Benchmark for K2PtCl4 (P4/mmm)

Heat capacity at 300 K
- calculated, PET-OMAD-S (machine-learned potential): 173.6 J/(K mol K2PtCl4)
- calculated, r2SCAN meta-GGA: 172.6 J/(K mol K2PtCl4)
- calculated, DFT (PBEsol): 174.4 J/(K mol K2PtCl4)
- lab: 180.2 J/(mol K) (heat capacity, 298 K)
- lab: 180.3 J/(mol K) (heat capacity, 298.15 K, National Bureau of Standards selected thermochemical value)